{"formula": "Ti4CN3", "sg": "P4/mmm, tetragonal", "xc": "WC", "formation energy [eV per atom]": -1.71}
{"formula": "V2TiNaO6", "sg": "C2/m, monoclinic", "xc": "r2SCAN+U", "formation energy [eV per atom]": -2.67}
{"formula": "Fe2GeO4", "sg": "Fd-3m, cubic", "xc": "r2SCAN+U", "formation energy [eV per atom]": -1.72}
{"formula": "HfZrSeS5", "sg": "Pm", "xc": "r2SCAN+rVV10", "formation energy [eV per atom]": -1.38}
{"formula": "TaNiIr2", "sg": "P4/mmm", "xc": "DFT-r2SCAN", "formation energy [eV per atom]": -0.59}
{"formula": "CoMgNaH6", "sg": "F-43m, cubic", "xc": "DFT-r2SCAN", "formation energy [eV per atom]": -0.08}
{"formula": "ScAgSn", "sg": "P63mc", "xc": "DFT-r2SCAN", "formation energy [eV per atom]": -0.50}
{"formula": "Rh2ThB2C", "sg": "I4/mmm, tetragonal", "xc": "DFT-r2SCAN", "formation energy [eV per atom]": -0.74}
{"formula": "BeAl2O4", "sg": "Fd-3m", "xc": "PBE0", "formation energy [eV per atom]": -3.05, "lab value": "BeAl2O4 (Pnma): formation enthalpy -2301 kJ/mol (298 K, Kubaschewski's thermochemical tables)"}
{"formula": "VLaGe3", "sg": "P63/mmc, hexagonal", "xc": "DFT-PBE", "formation energy [eV per atom]": -0.57}
{"formula": "Nb3O7F", "sg": "Cmmm", "xc": "DFT (LDA)", "formation energy [eV per atom]": -3.22}
{"formula": "Cs8S11", "sg": "Pm, monoclinic", "xc": "r2SCAN+rVV10", "formation energy [eV per atom]": -1.02}
{"formula": "AgNa2F6", "sg": "P42/mnm, tetragonal", "xc": "DFT-r2SCAN", "formation energy [eV per atom]": -1.92}
{"formula": "TiZnPr2O6", "sg": "R-3, rhombohedral", "xc": "DFT-r2SCAN", "formation energy [eV per atom]": -3.21}
{"formula": "Hg3P2Cl2", "sg": "C2/m, monoclinic", "xc": "r2SCAN+rVV10", "formation energy [eV per atom]": -0.37}
{"formula": "Cs3GeI3Br2", "sg": "Cmcm, orthorhombic", "xc": "r2SCAN+rVV10", "formation energy [eV per atom]": -1.42}
{"formula": "Si5As3H", "sg": "C2/m, monoclinic", "xc": "r2SCAN+rVV10", "formation energy [eV per atom]": -0.05}
{"formula": "Zn(CN)2", "sg": "P42nm", "xc": "DFT-HSE06", "formation energy [eV per atom]": 0.20, "lab value": "Zn(CN)2 (phase not stated): formation enthalpy 22.9 kcal/mol (single crystal, 298.15 K)"}
{"formula": "TiSiO4", "sg": "I-4m2, tetragonal", "xc": "DFT-PBEsol", "formation energy [eV per atom]": -2.95}
{"formula": "Ti2Au", "sg": "I4/mmm", "xc": "DFT-PBEsol", "formation energy [eV per atom]": -0.36}
{"formula": "ZrSnB2O6", "sg": "R-3, rhombohedral", "xc": "DFT-r2SCAN", "formation energy [eV per atom]": -2.62}
{"formula": "Bi4AgNa3", "sg": "P4/mmm, tetragonal", "xc": "r2SCAN+rVV10", "formation energy [eV per atom]": -0.22}
{"formula": "Bi2Ni3Y3Sb", "sg": "P3m1, trigonal", "xc": "DFT-r2SCAN", "formation energy [eV per atom]": -0.83}
{"formula": "LiBePS4", "sg": "I-4", "xc": "PET-OMat-S (machine-learned potential)", "formation energy [eV per atom]": -0.74}